Calculated properties

| Formula | Symmetry | Case | experiment | Method | Mean atomic volume [A^3/atom] |
|---|---|---|---|---|---|
| LiAlSnSe4 | I-4 | - | - | r2SCAN+rVV10 | 26.1 |
| hexagonal P4 Si3 | P63/m, no. 176 | at 1 GPa | - | DFT-PBE | 21.6 |
| KLiTe | P4/nmm | - | volume 30.12 Å³/atom (diffraction) | PET-OMat-S (machine-learned potential) | 30.4 |
| orthorhombic F5 K2 Ni1 | Immm, no. 71 | - | - | r2SCAN+U | 15.5 |
| KPt4P | P-1 | - | - | DFT-r2SCAN | 25.6 |
| orthorhombic Cr1 Si4 Ti1 | F222, no. 22 | - | - | DFT-r2SCAN | 12.9 |
| chalcopyrite Ga2PAs | I-42d | - | - | PET-OMAD-S (machine-learned potential) | 21.3 |
| tetragonal Bi1 Lu1 O1 | P4/nmm, no. 129 | - | - | DFT-HSE06 | 21.9 |